We ran HSE06 on Sr2MgAs2 (space group Ibam) (temperature: 300) and found that its phonon thermal conductivity along c at 300 K from Boltzmann transport calculations with the HSE06 hybrid functional is 2.79 W/m·K.
We ran RPBE on the (111) surface of Li<sub>5</sub>InO<sub>4</sub> (space group Pbca, orthorhombic) (remark: relaxed again to a volume 9% larger than its try's) and found that its E<sub>ads</sub>(H) from RPBE is -1.28 eV.
We ran r2SCAN on the 193Ir Mössbauer spectrum of Ba6IrPtAg2 (space group R3) and found that its iridium isomer shift referenced to metallic iridium is 3.14 mm/s.
When MgCdTe<sub>2</sub> (space group Cm, monoclinic) is calculated with r2SCAN+rVV10, the electron effective mass along the b axis is 0.16 m_e, the m<sub>e</sub>* at 3° from the ab-plane normal is 0.17 m_e and the effective mass m<sub>n</sub>* for electrons 3° away from the a axis is 0.18 m_e.
When FePd<sub>5</sub>Zn<sub>4</sub> (space group P4/mmm, tetragonal) is calculated with r2SCAN, the plasma frequency ω<sub>p</sub> is 5.99 eV, the √⟨v_F²⟩ is 7.89 ×10⁵ m/s, the ρλ is 13.1 ×10⁻¹⁶ Ω m², the ω<sub>p</sub>,min is 5.46 eV, the plasma frequency along the direction where it is highest is 6.91 eV and the electrical resistivity times electron mean free path (ρ·λ) for transport along the best axis is 11.5 ×10⁻¹⁶ Ω m².
When Bi<sub>Ca</sub> in Ca<sub>2</sub>BiO<sub>2</sub>(AsO<sub>4</sub>) (space group Cmc2<sub>1</sub>, orthorhombic) (under the most favorable growth conditions for the defect) is calculated with r2SCAN with HSE06 band edges (remark: further charges may be stable), the defect formation energy at the valence band maximum (q = +1) is -1.98 eV, the defect formation energy at the valence band maximum (q = 0) is 1.51 eV and the defect formation energy at the valence band maximum (q = -1) is 4.30 eV.
When AlN(000-1) contacted by YRh<sub>5</sub> is calculated with r2SCAN with HSE06 band edges (remark: this method failed its lab check), the electron barrier height is 2.23 eV and the hole barrier height is 3.37 eV.
We ran r2SCAN+rVV10 on RbAgSb<sub>2</sub>S<sub>4</sub> (space group C2/c, monoclinic) and found that its elastic constant C<sub>46</sub> is -5.8 GPa.
When SiO(SO<sub>3</sub>) (space group P2<sub>1</sub>/c, monoclinic) is calculated with r2SCAN, the total magnetic moment per atom is 0.00 μB/atom.
When C2/m Ni3Sn4(100) on R-3m NaLuS2(10-14) is calculated with r2SCAN+rVV10, the shortest film–substrate distance is 2.17 Å and the interface dipole is 0.51 eV.
We ran r2SCAN on HfTiRh<sub>2</sub> (space group P4/mmm, tetragonal) and found that its plasma frequency ω<sub>p</sub> is 5.68 eV, its √⟨v_F²⟩ is 4.10 ×10⁵ m/s, its ρλ is 6.89 ×10⁻¹⁶ Ω m², its ω<sub>p</sub>,min is 5.10 eV, its plasma frequency along the direction where it is highest is 6.70 eV and its electrical resistivity times electron mean free path (ρ·λ) for transport along the best axis is 5.10 ×10⁻¹⁶ Ω m².
When Bi<sub>3</sub>InSe<sub>6</sub> (space group R3m, rhombohedral) is calculated with r2SCAN+rVV10, the hydrogenic acceptor ionization energy E<sub>A</sub> is 4.9 meV, the orbit radius of an acceptor-bound hole in the hydrogenic model is 34.6 Å, the hydrogenic donor binding energy is 1.8 meV, the effective Bohr radius of a hydrogenic donor is 99.9 Å and the static dielectric constant for point-charge screening is 42.3.
When Nb<sub>4</sub>InB<sub>2</sub>S (space group P-6m2, hexagonal) is calculated with r2SCAN, the niobium 4d density of states at the Fermi energy per eV per niobium atom is 0.52, the indium 5s density of states at the Fermi energy per eV per indium atom is 0.016, the indium 5p density of states at the Fermi energy per eV per indium atom is 0.18, the boron 2p density of states at the Fermi energy per eV per boron atom is 0.057 and the sulfur 3p density of states at the Fermi energy per eV per sulfur atom is 0.043.
When Sr<sub>4</sub>AsCl<sub>5</sub> (space group C2/m, monoclinic) is calculated with r2SCAN+rVV10, the effective mass of electrons along the crystallographic c axis is 0.67 m_e, the electron effective mass along the b axis is 0.73 m_e and the effective mass of electrons normal to the (100) plane is 8.3 m_e.
We ran r2SCAN on CdZn<sub>2</sub>In<sub>2</sub>O<sub>6</sub> (space group R3m, rhombohedral) (+3% equibiaxial strain in (11-20)) and found that its mean atomic volume is 13.8 Å3/atom.
We ran HSE06 on Rb<sub>2</sub>NaLuI<sub>6</sub> (space group Fm-3m, cubic) and found that its calculated band gap is 4.41 eV.
We ran r2SCAN+rVV10 with HSE06 band edges on O<sub>S</sub> in AgScP<sub>2</sub>S<sub>6</sub> (space group P-31c, trigonal) (under the most favorable growth conditions for the defect) (remark: further charges may be stable) and found that its defect formation energy at mid-gap is 0.62 eV.
When Ag2In2GeSe6 (Cc) is measured, the band gap is 1.62 eV (100 K, optical absorption edge). We ran r2SCAN+rVV10 on Ag<sub>2</sub>In<sub>2</sub>GeSe<sub>6</sub> (space group Cc, monoclinic) and found that its calculated band gap is 0.77 eV.
We ran r2SCAN + SOC on Na<sub>3</sub>PoF (space group Pm-3m, cubic) and found that its r2SCAN band gap with spin-orbit coupling is 1.68 eV.
We ran r2SCAN on the (011) surface of post-perovskite CaIrO<sub>3</sub> and found that its electron work function is 4.93 eV.
We ran HSE06 on a chemically disordered alloy of Zn<sub>0.75</sub>Mg<sub>0.25</sub>GeP<sub>2</sub> (space group I-42d, tetragonal) and found that its calculated band gap with SOC is 1.96 eV, its calculated direct band gap is 2.07 eV and its calculated bandgap bowing coefficient b is -0.03 eV.
We ran r2SCAN+rVV10 on Hg<sub>2</sub>SnBr<sub>6</sub> (space group P-1, triclinic) and found that its hull distance is 41 meV per atom, its cohesive energy is 2.14 eV per atom, its density is 5.70 g cm⁻³ and its DFT+SOC formation energy is -0.589 eV per atom.
We ran r2SCAN+DMFT at 600 K with a fixed double counting on Fe<sub>15</sub>GaGe<sub>4</sub> (space group P4/mmm, tetragonal) and found that its DMFT luminous transmittance of a 10 nm thick metallic film is 23 %, its energy gap of the paramagnetic phase in the DMFT optical-response calculation is 0.0 eV, its DMFT optical conductivity integrated up to 0.5 eV, normalized to the band-structure value is 59 %, its α<sub>DMFT</sub>(λ = 5000 nm) is 30.2 per μm, its reflectivity at 5000 nm (DMFT) is 85 % and its solar absorptance α<sub>s</sub> of a planar surface (DMFT) is 38.9 %.
When Lu<sub>2</sub>IrO<sub>6</sub> (space group P4<sub>2</sub>/mnm, tetragonal) is calculated with r2SCAN, harmonic, the r2SCAN-calculated lowest optical vibrational frequency at Γ (minus sign for imaginary modes) is 60 cm-1, the r2SCAN maximum zone-center phonon frequency without the nonanalytic correction is 761 cm-1, the softest cell-doubling zone-boundary phonon in r2SCAN (imaginary frequencies given as negative) is 24 cm-1, the frequency of the most unstable phonon mode from r2SCAN (negative, or 0 if all modes are stable) is 0 cm-1, the upper limit of the r2SCAN phonon spectrum is 771 cm-1 and the mean vibrational frequency from the r²SCAN functional is 339 cm-1.